We ran HSE06 on AlNb₄ (C2/m) and found that its B0 is 164 GPa. We ran r2SCAN on AgF₈Hg₂Mg (P1̄) and found that its E_form is -2.04 eV/atom. We ran r2SCAN on AgC₃N₃Rb₂S₃ (010) (P2₁/c) (Rb-terminated, with N beneath) and found that its γ_surf is 0.18 J m⁻². We ran r2SCAN on HfIrSc (Pnma) and found that its B0 is 128 GPa. We ran r²SCAN with HSE06 band edges on Au vacancy in Ag3AuSe2 (I4132) (in the growth that favours it most) and found that its formation energy (charge 0, Fermi level at VBM) is 1.09 eV and its formation energy (charge -1, Fermi level at VBM) is 1.13 eV. We ran r²SCAN+U on AlO₃V (P2₁/m) and found that its modulus of the vanadium nuclear quadrupole coupling e²Qq/h is 7.71 MHz and its highest ν_NQR(V) is 1.62 MHz. We ran rVV10 on lead bromide (PbBr₂) (P3m1) and found that its lowest ω_opt(Γ) (< 0 if imaginary) is 17.71 1/cm. When ordered SnS₀.₂Se₀.₈ (C2/m) (at 6 GPa) is calculated with PBEsol, the lattice constant a is 13.44 angstrom, the length of lattice vector b is 4.064 angstrom, the cell length c is 9.919 angstrom, the density is 6.624 g cm⁻³, the mean nearest-neighbour (NN) spacing is 2.843 angstrom and the shortest center-to-vertex distance in the S coordination polyhedron is 2.806 angstrom. When LaSnTe₃ (C2/m) is calculated with HSE06, the calculated band gap is 0.37 eV. When the H interstitial (Hᵢ) in CaO₅Si₂ (P1̄) (under the most favorable growth conditions for the defect) is calculated with r²SCAN with HSE06 band edges, the formation energy (charge +1, Fermi level at VBM) is -1.90 eV and the formation energy (charge -1, Fermi level at VBM) is 7.04 eV. Experimentally, AsBaFZn (P4/nmm) has a bulk modulus of 56 GPa (powder, synchrotron XRD in a diamond anvil cell to 17.5 GPa). When AsBaFZn (P4/nmm) is calculated with r2SCAN, the B0 is 55 GPa. We ran PBEsol on ordered MgTe₀.₂₅S₀.₇₅ (P4̄3m) and found that its electron effective mass is 0.29 m0. When Cd₃In₃P₃SSe₂ (Cm) is calculated with PBEsol, the lowest ω_opt(Γ) (< 0 if imaginary) is 42.88 1/cm. When Al₂Ga₆P₅Sb₃ (R3m) (under biaxial strain of -1.6% in the (112̄0) plane) is calculated with r2SCAN, the lattice constant a is 4.004 angstrom, the cell length c is 78.32 angstrom, the density is 4.488 g cm⁻³, the mean nearest-neighbour (NN) spacing is 2.389 angstrom, the shortest center-to-vertex distance in the P coordination polyhedron is 2.325 angstrom and the longest P–neighbour distance in the first coordination sphere is 2.439 angstrom. When Ga₃ScTi₃ (P6₃/m) is calculated with r2SCAN, the ρλ product along the least favorable axis is 65.2 ×10⁻¹⁶ Ω m². We ran HSE06 on MgO₄ZnZr (110) (Imma) (terminated by a half-occupied layer of Zn, with MgZrO₄ beneath, from the bulk band edges) and found that its surface electron affinity is 1.77 eV. When Co₃Ge₂Ti₂ (R3m) is calculated with r2SCAN, the real part ε1 of the complex permittivity for 633 nm light is 20 and the imaginary permittivity ε″ at 633 nm is 26. We ran TM on S₂Se₂SnTi (Cm) and found that its near-Fermi-level density of states (DOS, window half-width ≈ 0.2 eV) is 0.220 states/eV per atom. We ran PBEsol on ReW₈ (I4/mmm) (lattice fixed to that of Nb₈Re) and found that its B0 is 218 GPa. When As₂BeGe (I4̄2d) is calculated with HSE06+D3, the calculated band gap is 1.21 eV. We ran r2SCAN on Ba2SrP2O6 (C2/m) and found that its lowest ω_opt(Γ) (< 0 if imaginary) is -409.1 1/cm. When In₃P (R3̄m) is calculated with r²SCAN+rVV10, the minimum indium–phosphorus bond distance d_min is 2.72 angstrom and the distance between nearest indium atoms is 3.12 angstrom. We ran r2SCAN on GaSnY₂ (Amm2) and found that its colour parameter L* is 72, its CIE a* is -2, its b* value is 2 and its C* (CIELAB color) is 2. We ran r²SCAN shifted to the HSE06 gap on Cs3AmF7 (Cm) and found that its direct absorption onset at α = 1 μm⁻¹ is 3.55 eV, its calculated absorption onset energy minus bandgap is 0.02 eV, its direct absorption onset at α = 10 μm⁻¹ is 4.92 eV, its direct absorption coefficient at 589 nm is 0.00 per μm and its ideal solar cell efficiency for a 0.5 μm thick absorber with direct absorption only is 0.4 %.